Compound  Space group  Case  expt.  Functional  Remark  Result
orthorhombic ZnSiAsP  I2$_1$2$_1$2$_1$  niobium atom occupying a silicon lattice site, at the defect's most favorable μ limit  -  r2SCAN with HSE06 band edges  -  defect formation energy of the +1 charge state for E$_F$ at the valence band edge 1.58 eV; defect formation energy of the 0 charge state for E$_F$ at the valence band edge 2.21 eV; defect formation energy of the -1 charge state for E$_F$ at the valence band edge 3.59 eV; defect formation energy of the -2 charge state for E$_F$ at the valence band edge 6.09 eV
beta-ditin pyrophosphate  -  -  volume = 15.01 Å³/atom (93 K, diffraction)  DFT (r2SCAN)  -  average volume per atom 15.2 Å^3/atom
monoclinic Mg$_5$VO$_6$  C2/m  temp. 300 K  -  r2SCAN+U  -  heat-carrier mean free path (median) 66 nm; median phonon group velocity (heat-carrying modes) 5.5 km s⁻¹; median relaxation time of heat-carrying phonons 11 ps
Fe5PtPdNi3  Amm2  -  -  PET-OMat-S (machine-learned potential)  -  isotropic shear modulus μ (Hill approximation) 84.03 GPa; modulus of elasticity (Hill average) 214.1 GPa; ν (Hill average) 0.274; isotropic aggregate V$_P$ 5.140 km s⁻¹; aggregate shear-wave velocity V$_S$ 2.867 km s⁻¹; Debye temperature from elastic constants 411.8 K
amorphous In85Si15 oxide  -  -  -  r2SCAN+rVV10  a learned potential made the glass  average Born effective charge of In 3.25 e; average Born effective charge of O -2.06 e; average Born effective charge of Si 3.25 e
trigonal ZrTaSeTe$_3$  P3m1  (0001) biaxial strain, ε$_∥$ = +1%, ε$_⊥$ = 0  -  HISS+SOC  -  density of states within about 0.2 eV of the Fermi energy 0.398 states/eV per atom
MnZr/amorphous Al$_2$O$_3$ interface  -  -  -  DFT (r2SCAN)  a learned potential made the glass; this method failed a lab check: effective work function on HfO₂  effective work function (EWF) 3.60 eV
trigonal Ca$_2$Li$_3$  P-3m1  -  -  hybrid DFT (HSE06)  -  minimum optical phonon frequency ω$_{min}$ at the Γ point (imaginary modes negative) 89.51 cm⁻¹